Simulation summary

Ho3GaS6 [Cmc21]
functional: DFT-HSE06
remark: 4f levels left out
calculated least direct gap: 3.08 eV
lab value: band gap 3.03 eV (powder, optical absorption edge)

SrBiO2(NO3) [Cm]
functional: DFT-HSE06
calculated least direct gap: 3.51 eV
calculated band gap with spin-orbit coupling: 3.27 eV
calculated least direct gap with spin-orbit coupling: 3.50 eV

Li2Mg3MnO6 [C2/m]
functional: DFT-HSE06
calculated least direct gap: 3.83 eV

hafnium oxysulfate (HfO(SO4)) [Pnma]
functional: DFT-HSE06
calculated least direct gap: 5.93 eV
calculated band gap with spin-orbit coupling: 5.88 eV
calculated least direct gap with spin-orbit coupling: 5.88 eV

Sn5(BF4)F9 [P21/c]
functional: DFT-HSE06
calculated least direct gap: 4.95 eV
calculated band gap with spin-orbit coupling: 4.90 eV
calculated least direct gap with spin-orbit coupling: 4.92 eV

CsRbPdS2 [Imm2]
functional: r²SCAN+rVV10
calculated least direct gap: 1.76 eV

Gd3(SeO3)4F [P63mc]
functional: DFT-HSE06
calculated least direct gap: 5.59 eV

NaCeAgS3 [P21/m]
functional: DFT-r2SCAN
calculated least direct gap: 0.84 eV